Calculations on KLiRuBr6 (P312) with r2SCAN+rVV10 yield a formation energy of -0.99 eV/atom.
With r2SCAN+rVV10, we obtain for KCuSe (P63/mmc) a formation energy of -0.80 eV/atom.
With DFT (r2SCAN), we obtain for YCu2Zn2 (I4/mmm) a formation energy of -0.27 eV/atom.
Calculations on Ti5PdZn4 (Pmmm) with DFT (r2SCAN) yield a formation energy of -0.32 eV/atom.
Calculations on CsInI4 (P21/c) with r2SCAN+rVV10 yield a formation energy of -1.06 eV/atom.
Calculations on YCuS2 (C2/m) with r2SCAN+rVV10 yield a formation energy of -1.58 eV/atom.
Calculations on ZnBiI (Cmcm) with rVV10 yield a formation energy of -0.37 eV/atom.
Calculations on TiSi2C3 (P3m1) with DFT (r2SCAN) yield a formation energy of -0.27 eV/atom.
Calculations on MoPt3 (Pmmm) with MACE-MPA-0 (machine-learned potential) yield a formation energy of -0.26 eV/atom.
Calculations on Na2LaInSe4 (P2/m) with DFT-PBEsol yield a formation energy of -1.21 eV/atom.
With r2SCAN+SOC, we obtain for CuInSeS (P1) (58% unlike-species pairs, P1 ordering) (remark: doubtful: it includes the strain energy of another functional's geometry) a formation energy of -0.57 eV/atom.
With hybrid DFT (HSE06), we obtain for Ta2Mn (P21/m) a formation energy of 0.63 eV/atom.
With DFT (r2SCAN), we obtain for CeSnO4 (P4/mmm) (SL with (m, n) = (1, 1)) a formation energy of -2.53 eV/atom.
With r2SCAN+rVV10, we obtain for CuZn(OH)3Cl (P21/m) a formation energy of -1.16 eV/atom.
Calculations on Rb2CdZnAs2 (P-6m2) with DFT (LDA) yield a formation energy of -0.39 eV/atom.
Calculations on ZrNbCN (P4/mmm) with DFT (r2SCAN) yield a formation energy of -1.24 eV/atom.
Calculations on Hf2Ir (I4/mcm) with DFT (r2SCAN) yield a formation energy of -0.76 eV/atom.
Calculations on Na2PtH8 (C2/m) with DFT (r2SCAN) yield a formation energy of -0.30 eV/atom.
Calculations on tetragonal LiErO2 with DFT (r2SCAN) yield a formation energy of -3.22 eV/atom.
With r2SCAN+rVV10, we obtain for Li3PS4 (Pmn21) a formation energy of -1.08 eV/atom.
With DFT-PBE, we obtain for CuAl2-type Zr2Ni a formation energy of -0.34 eV/atom. Experiment gives Zr2Ni (I4/mcm) a formation enthalpy of -93.5 kJ/mol (by direct synthesis calorimetry).
Calculations on Yb2HfO4 (Pbam) with DFT (r2SCAN) yield a formation energy of -3.48 eV/atom.
With DFT (r2SCAN), we obtain for Ba2AgScO4 (P4/mmm) a formation energy of -2.71 eV/atom.
Calculations on KICl2 (P63/mmc) with DFT-PBEsol yield a formation energy of -1.19 eV/atom.
Calculations on AgTiO(PO4) (Pna21) with DFT (r2SCAN) yield a formation energy of -2.37 eV/atom.
With r2SCAN+rVV10, we obtain for a configurationally random alloy of Mo0.5Nb0.5Se2 (P63/mmc) a formation energy of -0.87 eV/atom.
Calculations on MoBr3 (P63/mcm) with r2SCAN+U+rVV10 yield a formation energy of -0.86 eV/atom. When MoBr3 (phase not stated) is measured, the formation enthalpy is -284 kJ/mol (298 K).
With r2SCAN+U+rVV10, we obtain for RbNaCoI4 (P21/m) a formation energy of -1.02 eV/atom.
Calculations on Li2AlCoO4 (P2/m) with RPA@r2SCAN yield a formation energy of -2.36 eV/atom.
With DFT (r2SCAN), we obtain for AgMnTe2 (R-3m) a formation energy of -0.30 eV/atom.
Calculations on GdSe2S (Cmcm) with r2SCAN+rVV10 yield a formation energy of -1.47 eV/atom.
Calculations on Na2AgPS4 (I-4) with DFT (LDA) yield a formation energy of -0.82 eV/atom.